DFT results

Calculations on copper sulfide (Cu₃S₂) in Cm with r²SCAN yield an energy above the hull (EAH) of 22 meV/atom, an energy of cohesion of 3.76 eV per atom, a density of states at the Fermi energy of 0.49 per eV per atom, a bare electronic specific heat coefficient γ of 5.75 mJ/(mol K²) and a density of 5.27 g/cc.
With PET-OMAD-S (machine-learned potential), we obtain for tin mercury sulfide (SnHgS₂) in R3m an entropy at 298.15 K of 174.16 J/(mol K).
With r2SCAN+U, we obtain for Fe2O3 in Ia-3 an average atomic volume at 300 K of 10.57 Å^3/atom, a crystal density (300 K) of 5.02 g/cc, a bulk modulus without zero-point or thermal effects of 202 GPa, a 0 K bulk modulus of 196 GPa, a 300 K bulk modulus of 194 GPa and an isobaric heat capacity at 300 K of 98.0 J/(mol K). As measured, Fe2O3 (R-3c) has a volume of 10.06 Å³/atom (diffraction). As measured, Fe2O3 (haematite, R-3c) has a bulk modulus of 222 GPa (298 K, with K' = 4.53). As measured, Fe2O3 (hematite, R-3c) has a heat capacity of 25 cal/(mol K) (298 K). As measured, Fe2O3 (rhombohedral, R-3c) has a density of 5.2749 g/cm³ (300 K).
With PBEsol+DMFT, we obtain for the Ni-Ag-Cu compound Ni₄AgCu in Amm2 an electronic specific-heat coefficient γ of 105.78 mJ/(mol K²).